First-principles data

Crystal; Symmetry; Case; Theory; Remark; Result; measured
RuO4; C2/c, no. 15; -; HSE06+D3; -; "shortest distance from O to its first shell of neighbours 1.670 Å; longest distance from O to its first shell of neighbours 1.670 Å"; -
fluorite-type BaF2; -; +0.8% biaxial strain in the (110) plane; PET-OMat-S (machine-learned potential); without LO-TO splitting; highest zone-center phonon frequency 234 cm-1; unstrained BaF2 (fluorite, Fm-3m): highest zone-centre phonon = 240.9 cm⁻¹ (single crystal, 300 K, Raman spectroscopy)